Simulation summary

Formula	Symmetry	Theory	Mn spin moment [Bohr magnetons]	lab value
MnBaO₃	P6₃mc, #186	r2SCAN+D3	2.38	MnBaO3 (hexagonal, P63/mmc): ordered moment = 3 μB (for Mn, 1.8 K)
Mn2O3	Pbca	LDA	3.05	ordered moment = 3.5 μB (for Mn, 2 K, neutron powder diffraction)